With revPBE, we obtain for WRe (Pm-3m) a volume of 15.8 Å³/atom.
With r2SCAN, we obtain for La₂MgMnNi₈ (I4̄2d, #122) a volume of 14.6 Å³/atom.
Calculations on ThNbB₄ (P6/mmm, #191) with PBEsol yield a volume of 10.9 Å³/atom.
Calculations on EuCuZnP₂ (P3m1, #156) with r2SCAN yield a volume of 18.5 Å³/atom.
With r²SCAN+rVV10, we obtain for Rb₃Pd₂H₅ (Immm, #71) a volume of 17.2 Å³/atom.
With r²SCAN+rVV10, we obtain for Li₂BaI₄ (Cccm, #66) a volume of 36.8 Å³/atom.
With HSE06, we obtain for CuBeP (P6₃mc, #186) a volume of 13.3 Å³/atom.
Calculations on rock-salt BaS (Fm-3m) (at 1 GPa) with LDA yield a volume of 30.4 Å³/atom. Experimentally, BaS (Fm-3m) at ambient pressure has a volume of 32.58 Å³/atom (diffraction).
With PBEsol, we obtain for Rb₂KTbF₆ (R3, #146) a volume of 20.1 Å³/atom.
With r²SCAN+U, we obtain for Co₃O₂(BO₃) (P2/m, #10) a volume of 9.2 Å³/atom. In experiments on Co3O2(BO3) (Pbam), the volume is 9.17 Å³/atom (diffraction).
With PET-OMat-S (machine-learned potential), we obtain for Ti₃CdC (Pm3̄m, #221) a volume of 15.3 Å³/atom.
With r2SCAN, we obtain for PbSb2O6 (P-31m) a volume of 14.7 Å³/atom. When it is measured, the volume is 14.54 Å³/atom (diffraction).
With r2SCAN, we obtain for LaNiSi (Pnma, #62) (without spin polarization) a volume of 18.6 Å³/atom.
Calculations on SrCaAl₂O₆ (P4/mmm, #123) with CHGNet 0.3.0 (machine-learned potential) yield a volume of 10.9 Å³/atom.
Calculations on HgWO4 (C2/c) with r²SCAN+D4 yield a volume of 13.5 Å³/atom. As measured, HgWO4 (C2/c) has a volume of 13.47 Å³/atom (295 K, diffraction).
Calculations on Li₂MgZrO₄ (Imm2, #44) with r2SCAN yield a volume of 9.9 Å³/atom.
Calculations on sodium tetrachlorogallate (NaGaCl₄) (P2₁2₁2₁, #19) with r²SCAN+rVV10 yield a volume of 24.8 Å³/atom.
With r²SCAN+rVV10, we obtain for Sr5Sb2O2 (Pbam) a volume of 27.6 Å³/atom.
With r²SCAN+rVV10, we obtain for NeHg₂Cl₄ (I4̄, #82) a volume of 26.5 Å³/atom.
With TPSS, we obtain for fluorite-type stannic oxide a volume of 11.0 Å³/atom. Experimentally, SnO2 (P42/mnm) has a volume of 11.92 Å³/atom (diffraction).
Calculations on Na2TaNbO6 (Fm-3m) with PBE yield a volume of 12.6 Å³/atom.
With r²SCAN+rVV10, we obtain for Tl2HgF4 (I4/mmm) a volume of 19.6 Å³/atom.
With r2SCAN, we obtain for BaSrNbMoO₆ (F4̄3m, #216) a volume of 13.4 Å³/atom.
With r2SCAN, we obtain for ThTiO4 (P21/c) a volume of 12.6 Å³/atom.